At the G0W0+BSE level, V2Mg2O7 (C2/m) (remark: doubtful: the cells may differ in a second way, such as a distortion that only some of them made, so their differences needn't come from the stated change) shows an E_B of the lowest-lying direct exciton of 1.576 eV and a lowest bright exciton energy of 3.406 eV. At the r²SCAN level, Ni3CdN (Pm-3m) shows a ħω_p (intraband, unscreened) of 3.54 eV, a lowest plasmon frequency of 11.01 eV, a total solar absorptance of an opaque surface of 53 %, a luminous transmittance T_lum for a 10 nm thin film of 41 % and an average imaginary part of the interband relative permittivity (800–2500 nm) of 19. According to HSE06+D3, NiGd (Cmcm) has a total magnetic moment per atom of 3.68 μB per atom. As measured, it has a saturation moment per atom of 3.6 μB (orthorhombic CrB type, earlier magnetization measurement). According to r2SCAN+rVV10, In6Li4Se11 (C2) has a D_calc of 4.71 g/cc, a signed distance to the hull of all other phases (positive above) of 16 meV per atom and a cohesive energy (E_coh) of 3.41 eV per atom. According to rev-vdW-DF2, IrPdCuGa (F-43m) (-1% biaxial strain in the (001) plane) has a lowest optical phonon frequency at Γ (imaginary shown as negative) of 133.5 1/cm. At the HSE06+BSE level, Ta2ZnO6 (C2) shows an E_B of the lowest-lying direct exciton of 0.835 eV, a lowest bright exciton energy of 5.017 eV and a refractive index at 589 nm including excitonic effects of 2.166. At the HSE06 level, aluminum-site vanadium in amorphous AlN (⟨…⟩ over sites) (remark: this method missed its lab check in oxides; a learned potential made the glass) shows a vertical charge transition level above the VBM, charge +2 to +1 of 1.36 eV, a vertical charge transition level below the CBM, charge +2 to +1 of 2.16 eV, a vertical charge transition level above the VBM, charge +1 to 0 of 2.28 eV, a vertical charge transition level below the CBM, charge +1 to 0 of 1.24 eV, a vertical charge transition level above the VBM, charge 0 to +1 of 0.63 eV and a vertical charge transition level below the CBM, charge 0 to +1 of 2.89 eV. At the r2SCAN with HSE06 band edges level, yttrium-site chromium in γ-Y2Si2O7 shows a ZPL energy for hole capture by the -1 charge state of 4.55 eV, a Franck–Condon relaxation energy on hole trapping by the -1 charge state of 1.85 eV, a mean energy of the phonons coupled to hole capture by a centre of charge -1 of 54 meV, a HR factor S, lower limit (h⁺ capture, charge state -1) of 34.3, a classical barrier ΔE_b for non-radiative hole capture in the -1 charge state of 0.99 eV and an emission maximum assuming radiative hole capture by a center of charge -1 of 2.71 eV. At the r²SCAN level, kieserite-type MgSeO4·H2O shows a specific heat at constant volume at 298 K of 0.733 J g⁻¹ K⁻¹. According to r²SCAN, Mo2ZnBaO8 (P-3m1) has an E_hull of 33 meV per atom, a cohesive energy (E_coh) of 5.46 eV per atom and a D_calc of 4.29 g/cc. According to r²SCAN, TiPtSr2O6 (P2_1/c) (at T = 300 K) has a 50% quantile of the κ_L-weighted phonon frequency distribution for a 100 nm grain size of 86 1/cm and a 90% quantile of the κ_L-weighted phonon frequency distribution for a 100 nm grain size of 281 1/cm. According to HSE06+D3(BJ), C6H6O7 (P2_12_12_1) (remark: doubtful) has an effective mass of electrons of 5.37 m₀. According to r²SCAN, Y2PbSi2Se8 (Cc) has an ε_inf of 7.40. According to r²SCAN, SrNiZn11 (C2/m) has a bandwidth of hyperbolic dispersion of 0.00 eV and an average imaginary part of the interband relative permittivity (800–2500 nm) of 54. According to Boltzmann equation in r2SCAN, SnMn2S4 (Pnma) (remark: without scattering by spins) has a ratio of maximum to minimum directional lattice thermal conductivity at 300 K from the Boltzmann transport equation with the r2SCAN functional of 1.66, a lattice contribution to the thermal conductivity along the least conducting axis at 300 K, calculated by solving the BTE with the r²SCAN functional of 0.88 W m-1 K-1, an isotropic average of the lattice thermal conductivity tensor at 300 K (Boltzmann transport, r2SCAN meta-GGA) of 1.25 W m-1 K-1 and a direction-averaged κ_L (r2SCAN, 300 K, 50 nm grains) of 0.9 W m-1 K-1. At the Stillinger-Weber (force field) level, ZnHg3Te4 (Pm) (ε_[100] = -3.6%, uniaxial) shows a lowest optical phonon frequency at Γ (imaginary shown as negative) of 38.89 1/cm. At the r2SCAN + SOC level, hole-type charge carriers in Sn2InBi3Se8 (C2/m) (remark: The undoped crystal's own electrons and holes change the coefficient by 10 μV/K or more up to 10²⁰ per cm³ at 300 K, up to 10²⁰ at 600 K and up to 10²¹ at 900 K, and the second set's often at heavier doping and lower temperature too. Those values, of which some even have their sign reversed, hang on the gap, and on giving electrons and holes the same relaxation time. r2SCAN usually makes a gap too narrow. HSE06 gives these bands a gap of 0.08 eV) shows a maximum PF/τ at 900 K of 21 ×10¹⁰ W/(m K² s). At the r2SCAN+rVV10 level, NbTl3Se2S2 (Fmm2) shows a principal component of the electric field gradient at the niobium site of -0.35 ×10²¹ V/m², an EFG asymmetry parameter η at the Nb site of 0.36, an abs(C_Q) for Nb of 2.73 MHz, a frequency of the uppermost Nb NQR line of 0.450 MHz, a principal component of the electric field gradient at the selenium site of -3.91 ×10²¹ V/m² and an EFG asymmetry parameter η at the Se site of 0.34. At the r²SCAN level, Ti6P2N (C2/m) shows a stiffness coefficient c46 of 14.0 GPa. At the r²SCAN level, Bi3Sr8SbO18 (P-1) shows an E_f of -2.28 eV per atom. At the r2SCAN+rVV10 with HSE06 band edges level, 1L-ZrS2 in contact with TaN (100) (remark: this method failed a lab check: a barrier's change between two contacts, against spectra) shows a Schottky barrier height for electrons of 0.362 eV and a Schottky barrier height for holes of 1.624 eV. According to r2SCAN+U, CoMgBO4 (Pnma) has a Co 3d orbital occupancy per atom of 7.2, a centroid of the occupied Co 3d PDOS (E_VBM = 0) of -1.73 eV, a B 2p orbital occupancy per atom of 0.9, a centroid of the occupied B 2p PDOS (E_VBM = 0) of -5.29 eV, an O 2p orbital occupancy per atom of 5.1 and a centroid of the occupied O 2p PDOS (E_VBM = 0) of -3.24 eV. At the r²SCAN level, Hf3Cu4Zn2 (C2/m) shows a stiffness coefficient c11 of 184 GPa, a stiffness coefficient c12 of 96.0 GPa, a stiffness coefficient c13 of 110 GPa, a stiffness coefficient c22 of 239 GPa, a stiffness coefficient c23 of 101 GPa and a stiffness coefficient c33 of 158 GPa. At the r2SCAN + SOC level, Sr4SCl6 (P4_2/nmc) shows a spin splitting of the valence band of 0.00 meV, a linear-in-k valence-band spin-splitting parameter of 0.00 eV Å, a conduction-band spin splitting of 0.00 meV and a conduction-band spin-splitting constant α of 0.00 eV Å. At the r2SCAN+rVV10 level, Sr2CaSnSe4 (P2/m) shows a √⟨u_a²⟩ of Sr at 298 K of 0.104 Å, a b-axis RMS displacement of Sr at 298 K of 0.095 Å, an rms displacement of Sr along c at 298 K of 0.099 Å, a √⟨u_a²⟩ of Ca at 298 K of 0.101 Å, a b-axis RMS displacement of Ca at 298 K of 0.102 Å and an rms displacement of Ca along c at 298 K of 0.106 Å. According to PBEsol, VRh3 (Pm-3m) (-1.2% uniaxial strain along [001]) has a lowest optical phonon frequency at Γ (imaginary shown as negative) of 133.8 1/cm. At the r2SCAN+rVV10 with HSE06 band edges level, a vacant sulfur site in Cd2SeS (P-4m2) (in the growth limit that most favours this defect) shows a defect formation energy of the +2 charge state for E_F at the valence band edge of -0.67 eV, a defect formation energy of the +1 charge state for E_F at the valence band edge of 0.83 eV, a defect formation energy of the 0 charge state for E_F at the valence band edge of 1.45 eV, a defect formation energy of the -1 charge state for E_F at the valence band edge of 3.44 eV and a defect formation energy of the -2 charge state for E_F at the valence band edge of 5.64 eV. At the r²SCAN level, Bi4In8Ga4O21 (Cm) shows an E_f of -1.66 eV per atom. At the r²SCAN level, TaLiH4 (P4/mmm) shows an atomic volume of 7.5 A^3/atom. According to r2SCAN+rVV10, In2TlRbBr4 (P2/m) has an E_hull of 62 meV per atom, a cohesive energy (E_coh) of 2.85 eV per atom, a D_calc of 4.75 g/cc and a formation enthalpy with spin-orbit coupling of -1.025 eV per atom. At the r²SCAN level, RbRh(SO4)2 (C2/m) shows an effective mass of electrons along the crystallographic b axis of 0.74 m₀ and an electron m* at 8° relative to the a axis of 12 m₀. At the r²SCAN level, the random-alloy phase of Y5Si0.75Ga2.25 (P6_3/mcm) shows an average first-neighbour Y–Si interatomic distance of 3.05 Å and an average first-neighbour Y–Ga interatomic distance of 3.07 Å.